DFT results

## Ti2Ni2InSb (I-42d), p-type conduction
r²SCAN+SOC results
remark: The undoped crystal's own electrons and holes change the coefficient by 10 μV/K or more up to 10¹⁹ per cm³ at 600 K and up to 10²⁰ at 900 K, and the second set's often at heavier doping and lower temperature too. Those values, of which some even have their sign reversed, hang on the gap, and on giving electrons and holes the same relaxation time. HSE06 gives these bands a gap of 0.60 eV
maximum power factor per unit relaxation time (PF/τ) at 300 K: 24 ×10¹⁰ W/(m K² s)
maximum power factor per unit relaxation time (PF/τ) at 600 K: 45 ×10¹⁰ W/(m K² s)
maximum power factor per unit relaxation time (PF/τ) at 900 K: 51 ×10¹⁰ W/(m K² s)

## IrPS (Pca2_1)
r²SCAN results
E_above_hull: 0.0 meV per atom
cohesive energy: 5.37 eV/atom
crystallographic density Dx: 9.30 g/cm³
formation energy with SOC: -0.874 eV/atom
experiment: IrPS (pyrite type): density 9.4 g/cm³ (298 K, X-ray density)

## La6PAs5 (C2/m), strained +3% in shear between [001] and [010]
HSE results
average DOS within approximately ±0.4 eV of the Fermi level: 0.058 states/eV per atom

## BaB2SnO6 (R-3), -1% biaxial strain in the (0001) plane
HSE06+BSE results
binding energy of the lowest Q = 0 exciton: 0.953 eV
index of refraction at 589 nm (excitons included): 1.847

## CuCo2Br6 (C2/c)
r²SCAN+U+rVV10 results
E_above_hull: 79 meV per atom
crystallographic density Dx: 4.39 g/cm³

## CdxZn1−xS (x = 0.375) (P6_3mc), chemically disordered alloy
r²SCAN+rVV10 results
average Cd–S nearest-neighbor distance: 2.51 Å
average Zn–S nearest-neighbor distance: 2.34 Å

## Ho2UN4 (Pbam)
r²SCAN shifted to the HSE06 gap results
remark: 4f levels left out
calculated E_onset − Eg: 0.50 eV
lowest photon energy with direct absorption coefficient α_dir ≥ 10 μm⁻¹: 2.96 eV
direct contribution to the absorption coefficient at 589 nm: 0.00 per μm
ideal solar cell efficiency for a 0.5 μm thick absorber with direct absorption only: 5.5 %

## Sc4InN2S (P-6m2)
PET-MAD-S 1.6 (machine-learned potential) results
c44: 89.27 GPa
Poisson's ratio (Voigt–Reuss–Hill average): 0.162
longitudinal sound velocity vl (polycrystalline): 6.967 km/s
vt (polycrystal): 4.423 km/s
Debye temperature derived from elastic moduli: 578.9 K

## Na3CrF6 (P21/c)
r²SCAN+U results
average spin moment ms per Cr site including the moments it induces: 3 Bohr magnetons

## Ba2MgSeO6 (Fm-3m), (100) surface plane, top layer O, then 2 Ba, from the bulk band edges
HSE results
surface EA: 1.79 eV

## SnGeS3 (C2/m)
HSE results
calculated min. direct gap: 2.59 eV
calculated band gap in the presence of spin-orbit coupling: 2.37 eV
experiment: SnGeS3 (monoclinic): band gap 2.23 eV; SnGeS3 (P21/c): band gap 2.23 eV

## NbVIr2Ge2 (Pm)
r²SCAN results
calculated band-gap energy: 0.53 eV